First-principles data

## BaGa2MoS6 (space group P1)
r2SCAN results
V/N: 26.2 A^3/atom

## Ba6PS2I3 (space group C2/m)
r2SCAN+rVV10 results
bulk modulus: 34 GPa

## ZnCd4S2Se3 (space group Imm2)
r2SCAN results
minimum optical phonon frequency ω_min at the Γ point (imaginary modes negative): 34.62 cm-1

## SrGe(AsO4)2 (space group C2/m)
r2SCAN results
bulk modulus: 74 GPa

## CaZnSe2 (space group R-3m)
SevenNet-l3i5 (machine-learned potential) results
enthalpy of formation: -1.17 eV per atom

## FePt (space group R-3m)
r2SCAN results
magnetic moment per atom: 1.68 μB per atom
measured: FePt (P4/mmm): saturation moment per atom 1.7 μB (magnetization)

## HoRuB4 (space group Pbam)
r2SCAN results
C11: 511 GPa
C12: 105 GPa
C13: 113 GPa
C22: 508 GPa
C23: 116 GPa
C33: 443 GPa

## CrMo2Se2S4 (space group R3m)
r2SCAN+rVV10 results
C11: 193 GPa
C12: 54.2 GPa
C13: 10.7 GPa
C33: 45.5 GPa
C44: 13.2 GPa
C14: 1.2 GPa

## Sn2H3CPO3Cl2 (space group P-1)
r2SCAN+rVV10 results
chlorine 3p occupation number per atom: 5.5
occupied Cl 3p band center relative to the valence band maximum: -2.13 eV

## MnSe (space group P63mc)
HSE06 with independent particles, at long wavelengths results
static-limit birefringence Δn(0) at the HSE06 independent-particle level: 0.038
zero-frequency refractive index n(0) from HSE06 bands in the IPA: 2.26
measured: MnSe (Fm-3m): refractive index 3.12 (at 589 nm)

## TaPd8Al2 (space group Immm)
r2SCAN results
V/N: 15.1 A^3/atom

## A15 W3Si, neutral V_W, Si-rich environment, 32 atoms per supercell
PBEsol results
ΔEf: 1.70 eV